NaCl-type BaS, (111) in-plane biaxial strain of +2.4%
functional: QSGW
calculated E$_{g}$^dir: 4.281 eV
experiment: unstrained BaS (NaCl type, Fm-3m): smallest direct gap = 3.94 eV (single crystal, 2 K, direct gap at X point)

Mo2SSe2Te (P3m1), +2% biaxial strain in the (0001) plane
functional: GW (G0W0 from HSE06)
calculated E$_{g}$^dir: 0.860 eV

Ga$_{2}$Te$_{5}$ (I4/m, #87), [001], [100] shear strain component = +1.12%
functional: RS-DDH
calculated E$_{g}$^dir: 1.523 eV
experiment: Ga2Te5 (I4/m): smallest direct gap = 1.36 eV (film, optical absorption corrected for scattering)

RbNa$_{2}$TaSe$_{4}$ (I$\bar{4}$2m, #121)
functional: LC-ωPBE+SOC
calculated E$_{g}$^dir: 7.580 eV

K2NiF4-type Ca$_{2}$SiO$_{4}$, (001) facet, 11.6 Å thick
functional: HISS
calculated E$_{g}$^dir: 5.202 eV

MgZn$_{7}$O$_{8}$ (P3m1, #156)
functional: LAK
calculated E$_{g}$^dir: 1.761 eV

AgBS$_{2}$ (Cc, #9), at a pressure of 4 GPa
functional: DFT (r2SCAN)
calculated E$_{g}$^dir: 1.433 eV

MgCd$_{3}$Zn$_{2}$S$_{6}$ (P3m1, #156), (11$\bar{2}$0) in-plane biaxial strain of -2%
functional: hybrid DFT (HSE06)
calculated E$_{g}$^dir: 2.530 eV
reciprocal of the direction-averaged inverse hole effective mass: 0.604 m_e
E$_{strained}$ − E$_{unstrained}$: 5.891 meV atom⁻¹
half-trace of the in-plane stress tensor (compression negative): -1.865 GPa

monoclinic Ba$_{2}$BiSbO$_{6}$
functional: r²SCAN+D3(BJ)-ATM+SOC
calculated E$_{g}$^dir: 3.067 eV

CsBC$_{2}$F$_{8}$ (P2$_{1}$/m, #11), (010) facet, 7.5 Å thick
functional: DFT-PBEsol
calculated E$_{g}$^dir: 6.194 eV

Ruddlesden-Popper Ba$_{2}$SnO$_{4}$, +2% [110] uniaxial strain
functional: DFT-PBEsol
calculated E$_{g}$^dir: 3.073 eV

CsLiZrF$_{6}$ (P312, #149), (0001) in-plane biaxial strain of +1.5%
functional: SG4
calculated E$_{g}$^dir: 7.025 eV

RbLi3Al4H4 (Pm), on the lattice of RbLi3Ga4H4
functional: AK13
calculated E$_{g}$^dir: 0.913 eV

delafossite CuGaO2 (R-3m), +0.5% biaxial strain in the (10-10) plane
functional: DFT (LDA)
calculated E$_{g}$^dir: 1.783 eV
experiment: unstrained CuGaO2 (Pna21): band gap = 1.47 eV (powder, diffuse reflectance absorption edge)

Ga$_{2}$GeSe (I$\bar{4}$2d, #122), (110) facet, 8.1 Å thick
functional: vdW-DF-cx
calculated E$_{g}$^dir: 1.069 eV

InGa$_{3}$Te$_{2}$Se$_{2}$ (R3m, #160), (0001) in-plane biaxial strain of +0.5%
functional: DD-r²SCANH+SOC
calculated E$_{g}$^dir: 0.940 eV

Ga$_{3}$AlPSb$_{3}$ (Cm, #8), (010) in-plane biaxial strain of +2%
functional: hybrid DFT (HSE06)
calculated E$_{g}$^dir: 0.545 eV

BaZnTiSe$_{4}$ (P4/nbm, #125), (100) facet, 16.3 Å thick
functional: hybrid DFT (HSE06)
calculated E$_{g}$^dir: 2.819 eV

Bi$_{2}$GeO$_{5}$ (Cmc2$_{1}$, #36), -1.2% [010] uniaxial strain
functional: hybrid DFT (HSE06)
calculated E$_{g}$^dir: 3.906 eV
experiment: Bi2GeO5 (orthorhombic, Cmc21): optical gap = 3.35 eV (powder, nanostructure, from absorption edge near 370 nm, nanosheet microflowers, UV-vis diffuse reflectance)

ScNbCo$_{2}$Sb$_{2}$ (Pmn2$_{1}$, #31), (100) facet, 10.5 Å thick
functional: hybrid DFT (HSE06)
calculated E$_{g}$^dir: 0.569 eV

TiIrMgAl (F$\bar{4}$3m, #216)
functional: evGW@r²SCAN
calculated E$_{g}$^dir: 1.674 eV

CuC$_{2}$N$_{3}$ (Cmcm, #63)
functional: TPSS
calculated E$_{g}$^dir: 2.728 eV

Cd2HgZnTe4 (P3m1), +4.5% shear strain between [0001] and [11-20]
functional: DFT (LDA)
calculated E$_{g}$^dir: 0.236 eV

Pb$_{2}$HgZnS$_{4}$ (P3m1, #156), in the Cd$_{2}$HgZnS$_{4}$ lattice
functional: hybrid DFT (HSE06)
calculated E$_{g}$^dir: 1.551 eV

In4Se5S3 (Cm), Cm order with 44% unlike pairs
functional: DD-RSH-CAM
calculated E$_{g}$^dir: 1.159 eV

BiSbOS2 (P4/nmm)
functional: r²SCANh
calculated E$_{g}$^dir: 0.686 eV

Cd$_{6}$Zn$_{2}$Se$_{5}$Te$_{3}$ (P3m1, #156)
functional: TPSSh
calculated E$_{g}$^dir: 0.816 eV

Pb$_{2}$LaBiO$_{6}$ (C2/m, #12), in the Ba$_{2}$LaBiO$_{6}$ lattice
functional: GW (G0W0 from r²SCAN)
calculated E$_{g}$^dir: 2.794 eV

Mo$_{3}$WO$_{12}$ (Cm, #8), under biaxial strain of +2.4% in the (001) plane, other dimensions fixed
functional: r²SCAN+SOC
calculated E$_{g}$^dir: 1.904 eV

HfSnS$_{4}$ (P3m1, #156), +4.5% [1$\bar{1}$00] uniaxial strain
functional: HSE06+D3
calculated E$_{g}$^dir: 2.640 eV
E$_{strained}$ − E$_{unstrained}$: 17.55 meV atom⁻¹
uniaxial stress (+ tensile, − compressive): 5.354 GPa

GaSCl (R3m, #160), in the AlSCl lattice
functional: DFT (LDA)
calculated E$_{g}$^dir: 2.387 eV

3R-WS$_{2}$ (R3m, #160), +0.5% [1$\bar{1}$00] uniaxial strain
functional: SG4
calculated E$_{g}$^dir: 1.891 eV
experiment: unstrained WS2 (3R, R3m): smallest direct gap = 2.06 eV (77 K, A exciton transition energy, exciton binding not added)